Computed values

DFT (r2SCAN) run on CaAl2Si3O10·3H2O (Cc) finished: calculated band gap = 5.8 eV
DFT (r2SCAN) run on cubic GaIrMgTi (F4̄3m, #216), 600 K finished: frequency below which heat is carried (50%) = 56 cm-1, frequency below which heat is carried (90%) = 137 cm-1
DFT (r2SCAN) run on tetragonal O₂₅PTa₉ (I4̄, #82) finished: shear modulus = 88.5 GPa, Young's modulus = 231 GPa, Poisson ratio = 0.31, density = 7.32 g/cm³, hydrostatic bulk modulus = 198 GPa, universal anisotropy index = 1.6
PET-OMAD-S (machine-learned potential) run on orthorhombic Hf₂MoSi₂Zr (Fmm2, #42) finished: volume = 17 Å³ per atom
DFT (r2SCAN) run on tetragonal BaPdSn₂Zn (P4/nmm, #129) finished: interband ε2 (3 eV) = 11, interband ε2 (5 eV) = 6.3
rev-vdW-DF2 run on H3Te2 (P1) finished: energy of formation = 0.2 eV per atom
r2SCAN + spin-orbit coupling run on cubic InO₆RuSr₂ (Fm3̄m, #225) finished: orbital moments (spins along c, O) = 0.003 μB, orbital moments (spins along a, O) = 0.003 μB
DFT (r2SCAN) run on tetragonal IrScSi₃ (I4mm, #107) finished: reflectance (450 nm) = 61 %, reflectance (550 nm) = 59 %, reflectance (633 nm) = 59 %, reflectance (650 nm) = 59 %
hybrid DFT (HSE06) run on trigonal BaGd₂O₃ (P3̄m1, #164) (remark: not the ground state) finished: calculated band gap = 0.0 eV
DFT (r2SCAN) run on ScAu3 (I4/mmm) finished: interband ε2 (3 eV) = 13, interband ε2 (5 eV) = 13
PET-OMAD-S (machine-learned potential) run on rhombohedral Cd₃SeSnTe₃ (R3m, #160) (remark: without LO-TO splitting) finished: top optical phonon = 142 cm⁻¹
DFT (r2SCAN) run on tetragonal B₂Fe₅Si (I4/mcm, #140), (0 0 1) facet, terminated by half a layer of Si, with 2 Fe beneath finished: outer atoms move out from slab middle (Si) = -0.02 Å
DFT-PBEsol run on monoclinic ordered HfMo₀.₅W₀.₅O₅ (Pm, #6), +1% biaxial strain parallel to (001) finished: calculated smallest direct gap = 1.185 eV
r2SCAN+rVV10 run on Pt(111)/AsS₂(100) (remark: this method failed a lab check: work of separation) finished: work of separation = 1.73 J/m²
r2SCAN+U run on triclinic Cl₈Li₂SnU (P1̄, #2) finished: net moment = 0.2 μB per atom
DFT (r2SCAN) run on tetragonal Ni₁₄PSi (P4/mmm, #123) finished: states at the Fermi level per eV per atom of its element (Ni 3d) = 1.34, states at the Fermi level per eV per atom of its element (Si 3p) = 0.21, states at the Fermi level per eV per atom of its element (P 3p) = 0.27
r2SCAN+rVV10 run on orthorhombic DyIS (Pmmn, #59) finished: mean on site force constant (Dy) = 138 N/m, mean on site force constant (S) = 118 N/m, mean on site force constant (I) = 56 N/m
hybrid DFT (HSE06) run on triclinic As₂F₁₂Pd (P1̄, #2) finished: electronic permittivity = 2.26, refractive index = 1.50, birefringence = 0.030, reflectance below the gap = 0.041, electronic polarisability = 13.0 Å³ per formula unit
DFT (r2SCAN) run on monoclinic B₄CoFe₃ (Pm, #6), (1 0 0) facet, terminated by half a layer of CoB, with FeB beneath finished: mean surface energy = 2.66 J/m², mean tensile surface stress averaged over directions = 3.0 N/m
DFT (r2SCAN) run on monoclinic ordered In₀.₅Ga₀.₅F₂ (C2/m, #12) finished: energy above hull = 11 meV/atom, cohesive energy = 4.01 eV/atom, density = 4.97 g/cm³
r2SCAN+rVV10 run on triclinic InPS₄ (P1̄, #2) finished: energy of formation = -0.5 eV per atom
r2SCAN+rVV10 run on rhombohedral AuCs₃S₂ (R3̄c, #167) finished: shear modulus = 5.5 GPa, Young's modulus = 15.0 GPa, Poisson ratio = 0.37, density = 4.65 g/cm³, hydrostatic bulk modulus = 19.4 GPa, universal anisotropy index = 0.20
r2SCAN+rVV10 run on PtS4F (P-1) finished: energy above hull = 142 meV/atom, cohesive energy = 3.68 eV/atom, density = 4.39 g/cm³, formation energy with spin-orbit coupling = -0.449 eV/atom
r2SCAN+U run on CuZn11Mo12O48 (P1) finished: volume = 14 Å³ per atom
r2SCAN+rVV10 with HSE06 band edges run on orthorhombic AsCsSe₂ (Pbca, #61), interstitial Cs (remark: further charges may be stable) finished: unpaired electrons (charge +1) = 0.00, unpaired electrons (charge 0) = 1
hybrid DFT (HSE06) run on tetragonal AlCo₂Nb₂Sb (I4̄2d, #122) finished: calculated band gap = 1.2 eV
DFT (r2SCAN) run on tetragonal IrZr₃ (I4̄2m, #121) finished: log moment slope with log volume = 9.85, hydrostatic bulk modulus = 126 GPa
DFT (r2SCAN) run on orthorhombic AuDyIn₂ (Cmcm, #63) finished: energy of formation = -0.6 eV per atom
DFT (r2SCAN) run on monoclinic Al₃N₃Ti₄V₂ (C2/c, #15) finished: mean Bader basin volume (Ti) = 9.9 Å³, mean Bader basin volume (V) = 11.2 Å³, mean Bader basin volume (Al) = 18.8 Å³, mean Bader basin volume (N) = 10.5 Å³
GW (G₀W₀@HSE06) run on wurtzite GaP (P6₃mc, #186), (112̄0)-plane biaxial strain: -2.25%, cell clamped out of plane finished: calculated smallest direct gap = 2.478 eV [measured: GaP (P63mc): band gap = 2.19 eV (nanostructure, film, 10 K, photoluminescence excitation)]
DFT (r2SCAN) run on hexagonal Al₃AuNi₂Zr₃ (P6̄2m, #189) finished: wavelength (dip in reflectance) = 620 nm, reflectance (dip in reflectance) = 54 %
DFT (r2SCAN) run on LaZn2AlSi (Imm2) finished: mean interband ε2 from 800 to 2500 nm = 42